Calculated properties

zinc-blende GaSb in F-43m was studied in LAK, where its calculated Eg equals 0.2 eV. Experiment gives GaSb (F-43m) a band gap of 0.7 eV (zincblende, 300 K).